Simulation summary

FrRb2TaO4 in I-42m, -1% biaxial strain parallel to (001)
functional: DFT-r2SCAN
length of lattice vector a: 6.760 Å
c lattice constant: 8.335 Å
theoretical density: 5.571 g cm⁻³
average nearest-neighbor distance: 2.273 Å
shortest Rb–X distance (X in the first shell): 2.741 Å
longest Rb–X distance (X = first-shell neighbor): 2.741 Å

La7Ni3 in P6_3mc
functional: DFT-r2SCAN
ε2 at 3 eV excluding the intraband (Drude) term: 11
ε2 at 5 eV excluding the intraband (Drude) term: 5.1

AgCuPO4 in P2_1/c
functional: DFT-r2SCAN
elastic stiffness C11: 122 GPa
elastic stiffness C12: 94.0 GPa
elastic stiffness C13: 72.2 GPa
elastic stiffness C22: 207 GPa
elastic stiffness C23: 86.9 GPa
elastic stiffness C33: 117 GPa

ZrCuSiAs-type LaZnAsO, hole-type charge carriers
functional: HSE06 with spin–orbit coupling
maximum S²σ/τ at room temperature: 9.1 ×10¹⁰ W/(m K² s)
maximum S²σ/τ at 600 K: 28 ×10¹⁰ W/(m K² s)
maximum S²σ/τ at 900 K: 47 ×10¹⁰ W/(m K² s)

Al2AsN in Cm
functional: DFT-PBEsol
remark: doubtful
mh* (harmonic average over directions): 0.586 mₑ

C4O4N4Cl2 in P2_1/c
functional: r²SCAN+rVV10
hull distance: 775 meV/atom
E_coh: 4.46 eV per atom
theoretical density: 2.07 g cm⁻³

BaRhAuBi2 in P21/m
functional: r²SCAN+rVV10
perceptual lightness L*: 75
a* value: -1
yellowness (b*): 7
colour coordinate C* (CIELAB): 7

Cr6CN2 in P-31m
functional: DFT-r2SCAN
fractional change in magnetic moment per fractional change in volume: 2.05
B: 170 GPa

SrPdGa in P-6m2
functional: DFT-r2SCAN
ε2 at 0.5 eV excluding the intraband (Drude) term: 49
ε2 at 0.75 eV excluding the intraband (Drude) term: 15
ε2 at 1 eV excluding the intraband (Drude) term: 9.2
ε2 at 1.25 eV excluding the intraband (Drude) term: 18
ε2 at 1.5 eV excluding the intraband (Drude) term: 18
ε2 at 2 eV excluding the intraband (Drude) term: 5.8

Pu2SbTe in P4/mmm
functional: r²SCAN+rVV10
maximum ρλ over the transport axes: 44.4 ×10⁻¹⁶ Ω m²
degree of spin polarization of the current: 75 %

C14H16Cl2N2O6 in P-1
functional: r²SCAN+rVV10
volume per atom: 9.2 A^3/atom
experiment: volume 9.91 Å³/atom (180 K, diffraction)

Cu(BF4)2 in C2/m
functional: r²SCAN+rVV10
theoretical density: 3.19 g cm⁻³